r2SCAN+U predicts that U2Cs2O5F2 [C2/m] has a ΔH_f of -3.2 eV per atom.
r2SCAN+rVV10 gives LuMgTiH7 (lutetium magnesium titanium hydride) [R-3m] a calculated density of 5.12 g/cm³, a crystal binding energy relative to isolated atoms of 3.25 eV per atom and a DOS at E_F of 0.105 per eV per atom.
r2SCAN gives the Ca-Pt-In compound Ca2PtIn [Amm2] an optical reflectivity R at 450 nm of 50 %, an optical reflectivity R at 550 nm of 49 %, an optical reflectivity R at 633 nm of 49 % and an optical reflectivity R at 650 nm of 54 %.
r2SCAN gives BaCuScS3 [Cmcm] a ΔH_f of -1.9 eV per atom.
r2SCAN gives the Ti-Ru compound Ti4Ru [R-3m] an ε_2 at 3 eV excluding the intraband (Drude) term of 21 and an ε_2 at 5 eV excluding the intraband (Drude) term of 9.6.
r2SCAN+rVV10 with HSE06 band edges gives a bilayer with MoSeS on top of MoSSe (remark: this method failed a lab check: barrier for holes) a VBO (MoSSe − MoSeS) of 0.677 eV.
r2SCAN predicts that the (001) facet of LiLaGe2 (lithium lanthanum germanide) [Pnma] (5.4 Å film) has a calculated E_gap of 0.3 eV.
r2SCAN gives SrIrPtGe2 [P4/nmm] a DOS at E_F of 0.37 per eV per atom.
r2SCAN gives W2N3 [C2/m] a mean atomic volume of 11 Å³/atom.
HSE06 predicts that BaMnCoP2 (barium manganese cobalt phosphide) [I-4m2] has a calculated E_gap of 0.0 eV.
r2SCAN predicts that half-Heusler CoVGe (at 600 K) has a median free path of the heat carriers of 28 nm, a thermal-conductivity-weighted median phonon group velocity of 3.5 km/s and a median phonon lifetime (heat-carrying modes) of 6.4 ps.
r2SCAN+U predicts that Ba2FeTiO6 (barium iron titanium oxide) [P3m1] has a calculated E_CBM − E_VBM in the gapped spin channel of 1.75 eV.
PET-MAD-S 1.6 (machine-learned potential) gives MgCd3Zn2Se6 [P3m1] a softest optical mode frequency at q = 0 (negative if unstable) of 24.40 cm^-1, an average lattice thermal conductivity at 300 K of 4.644 W m⁻¹ K⁻¹, a lattice thermal conductivity κ_⊥ (normal to c) at 300 K of 5.084 W m⁻¹ K⁻¹, a c-axis κ_lat at 300 K of 3.764 W m⁻¹ K⁻¹ and an average lattice thermal conductivity of the isotopically pure crystal at 300 K of 4.780 W m⁻¹ K⁻¹.
r2SCAN predicts that the Y-Ir-Pd-In compound Y2IrPdIn4 [Amm2] has an average Bader volume per Y atom of 16.7 Å^3, an average Bader volume per Ir atom of 26.8 Å^3, an average Bader volume per Pd atom of 23.4 Å^3 and an average Bader volume per In atom of 22.9 Å^3.
Experimentally, Mg2SiO4 (spinel, Fd-3m) has a highest zone-centre phonon of 837 cm⁻¹ (powder, micro-Raman). r2SCAN gives wadsleyite (Mg2SiO4) (remark: without LO-TO splitting) a highest phonon wavenumber at q = 0 (without LO–TO splitting) of 945 cm^-1.
r2SCAN with HSE06's shift predicts that amorphous Sb34Ge24As11Te31 (remark: a learned potential made the glass) has a refractive index at 1550 nm of 5.375.
r2SCAN predicts that HfAu4Zn [C2/m] has a stiffness matrix element C44 of 62.4 GPa, a stiffness matrix element C55 of 41.7 GPa, a stiffness matrix element C66 of 67.0 GPa, a stiffness matrix element C15 of -2.1 GPa, a stiffness matrix element C25 of -9.0 GPa and a stiffness matrix element C35 of 19.2 GPa.
HSE06 gives the (010) facet of NiMnIn2O6 (nickel manganese indium oxide) [P21/c] (top layer O, then O and InO, from the bulk band edges) a surface EA of 4.3 eV.
r2SCAN predicts that BaMgCdF6 (barium magnesium cadmium fluoride) [Imma] has a CBM effective mass of 0.60 mₑ.
r2SCAN gives the Hf-Ir-Zn compound HfIr2Zn [Fm-3m] a C_abs/V of a small sphere in water (400–700 nm) of 14 μm²/μm³ and a C_abs/V of a small sphere in water (700–1350 nm) of 3.2 μm²/μm³.
r2SCAN predicts that FePdAgAu [P4mm] has a net magnetic moment μ of 0.9 μB/atom.
r2SCAN predicts that V12WSn3 [Pmmm] has a ΔH_f of -0.1 eV per atom.
HSE06 gives Ti10ON [P-1] (+1% uniaxial strain along [001]) a density of states within about 0.4 eV of the Fermi energy of 0.463 states/eV per atom, a strain energy of 1.087 meV/atom and a uniaxial tensile stress (negative in compression) of 2.233 GPa.
r2SCAN predicts that K2CaP2O7 [P21/c] has an energy separation ΔE to the next valence band of 0.00 eV.